DFT results

| Crystal | Space group | Case | Method | Remark | Result | experiment |
|---|---|---|---|---|---|---|
| Zr2Hf3N4(110) surface | C2/m, no. 12 | 6.0 Å film | HSE06 | doubtful: it includes the strain energy of another functional's geometry | surface energy 2.6 J/m² | - |
| Ba2CuF6 | Cmce | (110) surface, ending in F over Ba | r2SCAN | - | moment within spheres of topmost atoms (Cu) 0.74 μB | - |
| zircon-type scandium orthovanadate | I4_1/amd, no. 141 | - | r2SCANh | - | net moment 0.0 μB per atom | - |
| AlMn2Si(100) surface | I4/mmm, no. 139 | 7.5 Å film | AM05 | doubtful: it includes the strain energy of another functional's geometry | surface energy 2.2 J/m² | - |
| GeV2O6 | P-1, no. 2 | - | r2SCAN+U | - | shear modulus 69.5 GPa; Young's modulus 181 GPa; Poisson ratio 0.30; density 4.83 g/cm³; hydrostatic bulk modulus 131 GPa; universal anisotropy index 3.8 | - |
| Co2Sc3Ge3 | Cmcm, no. 63 | - | r2SCAN | - | volume 16 Å³ per atom | volume 16.76 Å³/atom (diffraction) |
| EuCaRb2Sb2 | P-4m2, no. 115 | - | r2SCAN+rVV10 | - | vibrational free energy (50 K) 14 meV/atom; vibrational free energy (100 K) 5 meV/atom; vibrational free energy (200 K) -30 meV/atom; vibrational free energy (298 K) -76 meV/atom; vibrational free energy (600 K) -263 meV/atom; vibrational free energy (1000 K) -570 meV/atom | - |
| Gd2LiCsO4 | Cmcm, no. 63 | - | HSE06 | - | calculated least direct gap 4.91 eV | - |